Computed values

| formula | symmetry | case | theory | remark | result | experimental value |
|---|---|---|---|---|---|---|
| triclinic MoZnO₄ | - | - | PBE+D3 | D3 may have made this false | heat of formation -1.8 eV/atom | formation enthalpy = -1139.7 kJ/mol |
| monoclinic C₉H₈O₂S | P2₁, no. 4 | - | r2SCAN+rVV10 | - | average volume per atom 10 A^3/atom | volume = 10.95 Å³/atom (293 K, diffraction) |
| Y2PdGe | P21/m | (110) surface, 10.0 Å film | DFT-HSE06 | doubtful: it includes the strain energy of another functional's geometry | surface energy 1.6 J m-2 | - |
| Rb2Pb2AsBi | P3m1 | - | DFT-r2SCAN | - | strong-absorption edge at α = 10 × 10⁴ cm⁻¹ 1.105 eV; reflectivity at 589 nm 36.93 %; n(589 nm) 3.478; optical extinction coefficient at a wavelength of 589 nm 1.416; n(193 nm) 0.699; optical extinction coefficient at a wavelength of 193 nm 1.222 | - |
| monoclinic intermetallic Ag₂CuIn₂ | C2/m, no. 12 | - | PET-OMat-S (machine-learned potential) | - | average volume per atom 19 A^3/atom | - |
| tetragonal Ag₂Ba₂TeSF₂ | P4mm, no. 99 | - | r2SCAN + SOC | - | ratio of a-axis electrical conductivity to relaxation time at 900 K without doping 0.00022 ×10¹⁸ per Ω m s; ratio of c-axis electrical conductivity to relaxation time at 900 K without doping 0.00011 ×10¹⁸ per Ω m s | - |
| KBeP3O9 | P212121 | - | DFT-r2SCAN | - | average frequency weighted by the K partial VDOS 108 cm-1; average frequency weighted by the Be partial VDOS 667 cm-1; average frequency weighted by the P partial VDOS 645 cm-1; average frequency weighted by the O partial VDOS 539 cm-1 | - |
| cubic NiAsSe | P2₁3, no. 198 | - | DFT-r2SCAN | - | single-axis rms displacement u_rms (Ni, 298 K) 0.073 Å; single-axis rms displacement u_rms (As, 298 K) 0.073 Å; single-axis rms displacement u_rms (Se, 298 K) 0.072 Å | - |
| tetragonal intermetallic Ta₂Mo | P4/nmm, no. 129 | - | EAM (force field) | - | average volume per atom 17 A^3/atom | - |
| tetragonal InKRb₂F₆ | - | electron transport | HSE06 + SOC | - | peak relaxation-time-normalized power factor at 300 K 3.1 ×10¹⁰ W/(m K² s); peak relaxation-time-normalized power factor at 600 K 8.6 ×10¹⁰ W/(m K² s); peak relaxation-time-normalized power factor at 900 K 15 ×10¹⁰ W/(m K² s) | - |
| Fe2S3N | C2/m | C2/m order with 50% unlike pairs | PET-OMat-S (machine-learned potential) | - | average volume per atom 12 A^3/atom | - |
| monoclinic Zn₂GeSiN₄ | P2₁, no. 4 | at T = 600 K | DFT-r2SCAN | - | phonon thermal conductivity 20 W/m·K; κL (isotopically pure) 20 W/m·K; phonon thermal conductivity for a grain size of 100 nm 7.8 W/m·K; thermal diffusivity α (lattice only) 5.9 mm²/s; volumetric heat capacity at constant volume 3.40 MJ/(m³ K); heat-capacity-weighted anharmonic phonon linewidth as a percentage of frequency 1.5 | - |